First-principles data

* w-BN in P63mc, -1% uniaxial strain along [1-100]: GW (G0W0 from PBE) calculated minimum vertical band gap 10.43 eV; vs expt.: BN (hexagonal (layered), P63/mmc): smallest direct gap = 6.42 eV (film, 300 K, photocurrent excitation spectroscopy)
* InBN₂ in P4̄m2, tetragonal: PBEsol electron effective mass m* 0.16 m₀
* tantalum molybdenum nitride Ta₂MoN₃ in P6̄m2, hexagonal: r²SCAN bulk elastic modulus 358 GPa
* Na4ClF3 in Pm-3m: WC (remark: doubtful: it includes the strain energy of another functional's geometry) enthalpy of mixing ΔH_mix from the Fm3̄m end members NaCl and NaF 117.1 meV atom⁻¹
* silver chloride AgCl in P6₃mc, hexagonal: GFN1-xTB (tight binding) volume per atom 27.7 Å³ per atom; vs expt.: AgCl (Fm-3m): volume = 21.33 Å³/atom (diffraction)
* silver tantalum telluride Ag₃TaTe₄ in P4̄3m, cubic: a calculation of effective masses (r²SCAN on HSE06's structure, without spin-orbit coupling) smallest principal effective mass of holes 0.63 m₀, hole effective mass in the heaviest direction 0.63 m₀, hole DOS mass 1.75 m₀, VB1–VB2 splitting at the VBM 0.00 eV, minimum energy spacing between the highest and second-highest valence bands near the band edge 0.00 eV
* rock-salt CaS: PBEsol volume per atom 22.3 Å³ per atom; vs expt.: volume = 23.03 Å³/atom (diffraction)
* niobium vanadium carbide Nb₄VC₅ in R3̄m, rhombohedral, +1% (112̄0) biaxial strain: PBEsol lattice parameter c 38.24 Å, ρ 7.477 g/cm^3, average nearest-neighbour interatomic distance 2.188 Å, shortest Nb–neighbor distance in the first coordination shell 2.213 Å, largest Nb–ligand distance in the first coordination shell 2.243 Å, lattice strain perpendicular to the (112̄0) planes -0.641 %
* brannerite-type MgV2O6 in C2/m: r²SCAN ρ 3.65 g/cm^3, cohesive energy per atom 5.78 eV/atom
* Li₄Ge₅O₁₂ in C2/c, monoclinic: evGW0 calculated E_g 6.23 eV
* matlockite-type BaFCl: PET-OMAD-S (machine-learned potential) G_H 19.00 GPa, Young's modulus E in the Hill approximation 49.92 GPa, elastic constant C11 71.53 GPa, elastic constant C12 26.43 GPa, elastic constant C13 35.70 GPa, elastic constant C33 63.06 GPa; vs expt.: C11 = 71.9 GPa (sound velocities), C12 = 28.2 GPa (sound velocities), C13 = 31.9 GPa (sound velocities), C33 = 65.6 GPa (sound velocities)
* Ruddlesden-Popper Sr₂TiO₄: r²SCAN+rVV10 ρ 5.06 g/cm^3, energy relative to competing phases -10 meV atom⁻¹, cohesive energy per atom 6.30 eV/atom; vs expt.: density = 4.7 g/cm³